Calculated properties

When hexagonal Ge1 Ni1 Tm1 [P6<sub>3</sub>/mmc, no. 194] is calculated with PBEsol, the theoretical band gap is 0.00 eV.
When interstitial O in CaWO4 [I41/a] is calculated with r2SCAN with HSE06 band edges (remark: further charges may be stable), the unpaired electrons (charge +1) is 1, the unpaired electrons (charge 0) is 0.00, the unpaired electrons (charge -1) is 1 and the unpaired electrons (charge -2) is 0.00.
We ran r2SCAN on cubic InF<sub>3</sub> (indium(III) fluoride) [Im-3, no. 204] and found that its mean Bader basin volume (In) is 11.1 Å³ and its mean Bader basin volume (F) is 16.4 Å³.
We ran r2SCAN+rVV10 shifted to the HSE06 gap on triclinic PtC<sub>10</sub>N<sub>2</sub>H<sub>10</sub>Cl<sub>2</sub> [P-1, no. 2] and found that its refractive index at 589 nm (at 37° from b) is 1.71, its refractive index at 589 nm (at 37° from c) is 1.99 and its refractive index at 589 nm (at 52° from a) is 2.06.
We ran r2SCAN+rVV10 on monoclinic Nd(NO<sub>3</sub>)(SO<sub>4</sub>)·3H<sub>2</sub>O [P2<sub>1</sub>/m, no. 11] and found that its elastic constant (C44) is 21.4 GPa, its elastic constant (C55) is 16.3 GPa, its elastic constant (C66) is 21.9 GPa, its elastic constant (C15) is 1.3 GPa, its elastic constant (C25) is -7.0 GPa and its elastic constant (C35) is -1.7 GPa.
We ran r2SCAN on CaZrTi2O7 [P-1] and found that its elastic constant (C24) is -3.7 GPa, its elastic constant (C25) is 1.9 GPa, its elastic constant (C26) is 3.7 GPa, its elastic constant (C34) is -4.7 GPa, its elastic constant (C35) is 2.9 GPa and its elastic constant (C36) is -1.6 GPa.
We ran MACE-MPA-0 (machine-learned potential) on tetragonal Cu1 Hf2 Sb3 [P-4m2, no. 115] and found that its volume is 21.5 Å³/atom. In experiments on it, the volume is 22.03 Å³/atom (diffraction).
We ran r2SCAN with HSE06 band edges on O-site Cl in monoclinic Na2 O7 P2 Pd1 [C2/c, no. 15] (site 8f at 0.19 0.48 0.39) (remark: further charges may be stable) and found that its unpaired electrons (charge +1) is 0.00 and its unpaired electrons (charge 0) is 1.
We ran r2SCAN on tetragonal Au3 Ge4 Pt1 Sr2 [P-4m2, no. 115] and found that its colour CIELAB (L*) is 78, its colour CIELAB (a*) is -2, its colour CIELAB (b*) is 6 and its colour CIELAB (C*) is 6.
We ran r2SCAN+rVV10 on tetragonal As2 Be2 Si1 Te1 [I-4m2, no. 119] and found that its density is 4.51 g/cm³, its energy above competing phases is 17 meV/atom and its cohesive energy is 3.87 eV/atom.
When trigonal N2 Se1 Zr2 [P-3m1, no. 164] is calculated with r2SCAN, the electrons per atom (filled shells, Zr 4d) is 2.1, the band centre from the valence band top (filled shells, Zr 4d) is -3.74 eV, the electrons per atom (filled shells, N 2p) is 4.1, the band centre from the valence band top (filled shells, N 2p) is -3.37 eV, the electrons per atom (filled shells, Se 4p) is 4.7 and the band centre from the valence band top (filled shells, Se 4p) is -2.70 eV.
When orthorhombic Ge1 Ni1 Ti1 [Pnma, no. 62] (+0.75% biaxial strain in the (001) plane) is calculated with PET-OMat-S+D3(BJ) (machine-learned potential), the lowest optical phonon at the zone centre (negative if imaginary) is 104.0 cm⁻¹.
When Li-site Mg in monoclinic As1 In1 Li4 O6 [C2, no. 5] (site 2b at 0 0.82 0.5, in the growth that favours it most) is calculated with r2SCAN with HSE06 band edges, the formation energy with Fermi level at valence band top (charge +1) is -2.66 eV and the formation energy with Fermi level at valence band top (charge -1) is 5.39 eV.
When monoclinic Cu2 Mn1 Pd6 [C2/m, no. 12] is calculated with r2SCAN, the net magnetic moment is 0.58 μB/atom.
We ran r2SCAN on ScNbO4 [Pnc2] and found that its mean on site force constant (Sc) is 226 N/m, its mean on site force constant (Nb) is 509 N/m and its mean on site force constant (O) is 215 N/m.
When trigonal Ag1 F3 Li2 [P-3m1, no. 164] is calculated with EV93, the onset of strong absorption (10 per μm) is 4.126 eV, the reflectance at 589 nm is 6.980 %, the refractive index at 589 nm is 1.718, the extinction coefficient at 589 nm is 0.000, the refractive index at 193 nm is 1.550 and the extinction coefficient at 193 nm is 0.635.
When the (201) surface of FeAlRh2O6 [Pmma] is calculated with r2SCAN+U (remark: may be polar), the surface energy is 1.89 J/m2.
We ran r2SCAN on a defect pair of O-site N and Si-site C in alpha-quartz silicon dioxide (remark: C_Si–N_O(+2) has rearranged away from the named sites; the host may rearrange around C_Si–N_O(+1)) and found that its transition level above valence band (+2/+1) is 0.12 eV.
When monoclinic Ba1 Cr1 F6 Li1 [P2<sub>1</sub>/c, no. 14] is calculated with r2SCAN+U, the bulk over shear modulus is 1.92, the longitudinal sound speed is 4.02 km/s, the transverse sound speed is 2.23 km/s, the mean sound speed is 2.48 km/s, the Debye temperature is 311 K and the minimum lattice thermal conductivity is 0.84 W/(m K).
When monoclinic Mn3 O16 Sn2 Ti3 [Cm, no. 8] is calculated with r2SCAN+U, the elastic constant (C46) is 2.4 GPa.
We ran r2SCAN on HfCoSi [P4/nmm] and found that its wavelength (dip in reflectance) is 420 nm and its reflectance (dip in reflectance) is 34 %.
When tetragonal Pd12 Sc1 Zr3 [P4/mmm, no. 123] is calculated with r2SCAN, the volume is 15.9 Å³/atom.
We ran r2SCAN on Co5Ga [C2/m] and found that its largest atomic moment is 1.86 μB, its magnetisation is 1.46 T, its size of the spin polarisation at Fermi level is 58 % and its lead of parallel spins over the best other order is 61 meV per magnetic atom.
When glassy Al–P–O (25 at.% Al, 10.7 at.% P and 64.3 at.% O) is calculated with r2SCAN+rVV10 (remark: a learned potential made the glass), the electronic dielectric constant is 2.56 and the static dielectric constant is 6.45.
We ran linear response in r2SCAN on β-V2N [P-31m] and found that its electron-phonon coupling λ is 0.45.
We ran r2SCAN on Cu5Ag2 [C2/m] and found that its theoretical band gap is 0.00 eV.
When monoclinic Fe<sub>2</sub>(OH)<sub>3</sub>Cl (iron(II) hydroxychloride) [P2<sub>1</sub>/c, no. 14] is calculated with HSE06, the sizes of the largest moments within atomic spheres (Fe) is 3.44 μB.
When BaPtO3 [#12] is calculated with r2SCAN shifted to the HSE06 gap, the onset of direct absorption at 1 per μm is 4.18 eV, the theoretical onset above band gap is 0.65 eV, the onset of direct absorption at 10 per μm is 4.48 eV, the direct absorption at 589 nm is 0.00 per μm and the efficiency of an ideal solar cell 0.5 μm thick by direct absorption is 0.0 %.
We ran r2SCAN+rVV10 on cubic TaN (100) with a Gd<sub>2</sub>BiO<sub>2</sub> (001) overlayer and found that its work of separation is 1.65 J/m², its shortest distance across is 2.96 Å and its contact potential is 1.90 eV.
We ran r2SCAN on tetragonal La3 O16 Sr1 V4 [P-4m2, no. 115] and found that its rms displacement along one axis at 298 K (Sr) is 0.090 Å, its rms displacement along one axis at 298 K (La) is 0.083 Å, its rms displacement along one axis at 298 K (V) is 0.082 Å and its rms displacement along one axis at 298 K (O) is 0.112 Å.
When a defect pair of the Cu interstitial and Hf-site Zr in baddeleyite-type hafnium dioxide is calculated with PBE0, the transition level above valence band (+3/+2) is 1.00 eV, the transition level above valence band (+2/+1) is 2.80 eV and the transition level above valence band (+1/-1) is 5.16 eV.
When a random substitutional alloy of Sc<sub>0.25</sub>La<sub>0.75</sub>VO<sub>4</sub> [I4<sub>1</sub>/amd, no. 141] is calculated with r2SCAN, the mean nearest neighbour distances (La–O) is 2.50 Å and the mean nearest neighbour distances (Sc–O) is 2.31 Å.